Simulation summary

[r2SCAN meta-GGA] Sr2Rh4Ge3Sb (space group P-4m2, tetragonal): V/N = 19.5 Å³/atom
[revTPSS] α-aluminum hydride: V/N = 8.0 Å³/atom [experiment: AlH3 (Pnnm): volume = 9.52 Å³/atom (293 K, diffraction)]
[DFT-LDA] BaLaPt (space group P4/nmm): V/N = 31.9 Å³/atom
[DFT (PBEsol)] L12 VPd3: V/N = 14.1 Å³/atom [experiment: VPd3 (I4/mmm): volume = 14.34 Å³/atom (diffraction)]
[DFT (PBEsol)] LaCoPoO6 (space group P312): V/N = 13.5 Å³/atom
[DFT-LDA] intermetallic ScHfW4 (space group F-43m, cubic): V/N = 17.5 Å³/atom
[r2SCAN meta-GGA] intermetallic La4MgSn12 (space group Im-3m, cubic): V/N = 27.5 Å³/atom
[DFT (PBEsol)] intermetallic Ta4Nb7 (space group P-1, triclinic), at a pressure of 6 GPa: V/N = 17.0 Å³/atom
[r2SCAN+rVV10] PaHTeI (space group R3m, rhombohedral): V/N = 26.8 Å³/atom
[DFT (PBEsol)] GaAlS2Se (space group Cm), -1.2% uniaxial strain along [010]: V/N = 22.2 Å³/atom
[r2SCAN+U] Ba3ZnW2O9 (space group C2): V/N = 13.6 Å³/atom
[r2SCAN+rVV10] Sb2Se2BrCl (space group P3m1): V/N = 28.9 Å³/atom
[r2SCAN meta-GGA] Zr3Ge4 (space group Cmcm), -1% biaxial strain in the (100) plane: V/N = 18.6 Å³/atom
[r2SCAN+rVV10] TlBa3US6 (space group R-3c): V/N = 29.1 Å³/atom
[MACE-MPA-0 (machine-learned potential)] intermetallic La2TbAg (space group I4/mmm, tetragonal): V/N = 30.8 Å³/atom
[r2SCAN meta-GGA] intermetallic ScCoIrAl (space group F-43m, cubic): V/N = 14.3 Å³/atom